formula & space group & system & functional & remark & result & lab value \\
\hline
Ag2Au & I4/mmm, #139 & in the Pd2Au lattice & HSE06 & - & density of states within about 0.2 eV of the Fermi level 0.182 states/eV per atom; mean Fermi velocity 15.06 10⁵ m/s & - \\
MoWSi4 & P4/nmm & +2% biaxial strain in the (001) plane & AM05 & - & density of states within about 0.4 eV of the Fermi level 0.118 states/eV per atom & - \\
(Ta2O5)0.55(TiO2)0.264(GeO2)0.186 glass & - & - & r2SCAN+rVV10 & a learned potential made the glass & harmonic heat capacity (100 K) 0.142 J/(g K); harmonic heat capacity (150 K) 0.210 J/(g K); harmonic heat capacity (200 K) 0.263 J/(g K); harmonic heat capacity (250 K) 0.303 J/(g K); harmonic heat capacity (300 K) 0.334 J/(g K); harmonic heat capacity (400 K) 0.375 J/(g K) & - \\
B2CsO6Pa & Pmn2_1, #31 & - & r2SCAN & - & electrons per atom (filled shells, Cs 5p) 6.0; band centre from the valence band top (filled shells, Cs 5p) -6.52 eV; electrons per atom (filled shells, Pa 6d) 1.6; band centre from the valence band top (filled shells, Pa 6d) -3.14 eV; electrons per atom (filled shells, Pa 5f) 1.5; band centre from the valence band top (filled shells, Pa 5f) -1.82 eV & - \\
AgO2Pt & C2/m, #12 & - & r2SCAN & - & hole mass (at 2° from a) 0.49 m_e; hole mass (along b) 0.73 m_e; hole mass (at 2° from the normal to the ab plane) 1.4 m_e & - \\
BiCTi2 & R-3m, #166 & - & r2SCAN & - & plasma frequency 5.26 eV; rms Fermi velocity 5.07 ×10⁵ m/s; resistivity times mean free path 10.1 ×10⁻¹⁶ Ω m²; lowest plasma frequency 3.05 eV; highest plasma frequency 6.07 eV; resistivity times mean free path along best axis 7.85 ×10⁻¹⁶ Ω m² & - \\
ordered Ta0.5Nb0.5Fe & P4/mmm, #123 & - & r2SCAN & - & site moments (Ta) -0.35 μB; site moments (Nb) -0.36 μB; site moments (Fe) 1.69 μB & - \\
amorphous In58Sn28Mg14 oxide & - & - & r2SCAN with HSE06's shift & a learned potential made the glass & refractive index at 633 nm 2.079 & - \\
Mg2ZnO3 & Immm & - & r2SCAN & - & shear modulus 111 GPa; Young's modulus 274 GPa & - \\
Ga2RuSc2 & C2/m, #12 & - & r2SCAN & - & permittivity at 633 nm (ε1) -0.09; permittivity at 633 nm (ε2) 19 & - \\
Cl8Fr2Mn3 & C2/m, #12 & - & r2SCAN+U+rVV10 & - & energy above hull 73 meV/atom; density 3.70 g/cm³; formation energy with spin-orbit coupling -1.810 eV/atom & - \\
C2H8AgN2O4Re & P-1 & - & r2SCAN+rVV10 & - & field gradient Vzz (Ag) -27.8 ×10²¹ V/m²; field gradient's asymmetry (Ag) 0.22; field gradient Vzz (Re) -3.65 ×10²¹ V/m²; field gradient's asymmetry (Re) 0.50; quadrupole coupling size (Re) 171 MHz; highest NQR line (Re) 49.1 MHz & - \\
LaCu3S3 & R-3 & - & r2SCAN & - & computed band gap 1.41 eV & - \\
molybdenum disilicide & Pnma, #62 & - & r2SCAN & - & resistivity times mean free path along worst axis 103 ×10⁻¹⁶ Ω m² & - \\
Cs2Te3 & Cmc2_1, #36 & - & DD-RSH-CAM with spin-orbit coupling & - & computed excess of the least direct gap over the band gap by DD-RSH-CAM 0.04 eV & - \\
GaO5SrTe & C2/c, #15 & - & r2SCAN & - & colour CIELAB (L*) 37; colour CIELAB (a*) -1; colour CIELAB (b*) -10; colour CIELAB (C*) 10 & - \\
rubidium lanthanum tungstate & C2/m, #12 & electron transport & HSE06 + spin-orbit coupling & The electrons are so heavy that they may hop rather than move in bands, which the calculation assumes & Seebeck coefficient at 600 K (doping 1e+18 per cm³) -769 μV/K; Seebeck coefficient at 600 K (doping 1e+19 per cm³) -570 μV/K; Seebeck coefficient at 600 K (doping 1e+20 per cm³) -371 μV/K; Seebeck coefficient at 600 K (doping 1e+21 per cm³) -168 μV/K & - \\
F6IrSr & R-3, #148 & - & r2SCAN & - & gap slope with pressure -15.8 meV/GPa; computed gap slope with log volume 0.20 eV; computed least direct gap slope with log volume 0.26 eV; log moment slope with log volume 0.01; hydrostatic bulk modulus 12.4 GPa & - \\
BaGePRu2 & I4mm, #107 & - & r2SCAN-L & - & volume 20.7 Å³ per atom & - \\
zinc orthotitanate & P4_322, #95 & - & r2SCAN & - & energy above hull 13 meV/atom; cohesive energy 5.07 eV/atom; density 5.34 g/cm³ & Zn2TiO4 (spinel, Fd-3m): density = 5.12 g/cm³ \\
InNbO4 & P2/c & - & r2SCAN & - & volume 12.1 Å³ per atom & volume = 11.96 Å³/atom (diffraction) \\
Ag3Au2Ge & Imma, #74 & - & r2SCAN & - & states at Fermi level with spin-orbit coupling 0.29 per eV per atom & - \\
Cs2SrBrCl3 & Immm & - & r2SCAN+rVV10 & - & energy above hull 75 meV/atom; cohesive energy 3.72 eV/atom; density 3.16 g/cm³ & - \\
(001)-oriented bismuth scandate surface & C2/m, #12 & top layer O, then Bi & r2SCAN & - & tensile surface stress averaged over directions 0.1 N/m & - \\
PtS2Se2Sn & Cm, #8 & - & rev-vdW-DF2 & - & lowest optical phonon at the zone centre (negative if imaginary) 81.84 cm⁻¹; mean lattice thermal conductivity at 300 K 15.51 W/(m K); mean lattice thermal conductivity at 300 K with a single isotope of each element 16.04 W/(m K) & - \\
Mg5Sc & C2/m, #12 & - & r2SCAN & - & electrons per atom (filled shells, Sc 3d) 2.2; band centre from the Fermi level (filled shells, Sc 3d) -0.98 eV & - \\
BRuW & C2/m, #12 & 99Ru Mössbauer effect & r2SCAN & - & isomer shift against Ru metal (Ru) -0.16 mm/s; quadrupole coupling (Ru) 0.39 mm/s; field gradient Vzz (Ru) 5.01 ×10²¹ V/m²; field gradient's asymmetry (Ru) 0.90 & - \\
Ca2Cu3Ge4Ni & P-4m2, #115 & - & r2SCAN & - & shear modulus 32.2 GPa; Young's modulus 86.4 GPa; Poisson ratio 0.34; density 6.05 g/cm³; hydrostatic bulk modulus 89.9 GPa; universal anisotropy index 0.19 & - \\
Pd(111) on a B2O3(01−11) (trigonal boria type) substrate & - & - & r2SCAN+rVV10 & this method failed a lab check: a work of adhesion's change between two substrates & work of separation 0.46 J/m²; work of adhesion (at most twice the metal's surface energy) 0.46 J/m²; contact angle 139 degrees & - \\
Sr2LuUO6 & Fm-3m & - & HSE06 & - & sizes of the largest moments within atomic spheres (U) 0.85 μB & - \\
AgCuHgSe4Si & I-4, #82 & - & r2SCAN & - & vibrational free energy (50 K) 26 meV/atom; vibrational free energy (100 K) 19 meV/atom; vibrational free energy (200 K) -7 meV/atom; vibrational free energy (298 K) -45 meV/atom; vibrational free energy (600 K) -202 meV/atom; vibrational free energy (1000 K) -470 meV/atom & - \\
tungsten trioxide & Pbcm, #57 & W monovacancy (VW) & r2SCAN with HSE06 band edges & The perfect crystal gains by a distortion that a defect or a carrier set off in the larger supercell, so it is probably unstable at 0 K, and these numbers are for the undistorted form & unpaired electrons (charge +1) 1; unpaired electrons (charge 0) 0.00; unpaired electrons (charge -1) 1; unpaired electrons (charge -2) 2; unpaired electrons (charge -6) 0.00 & - \\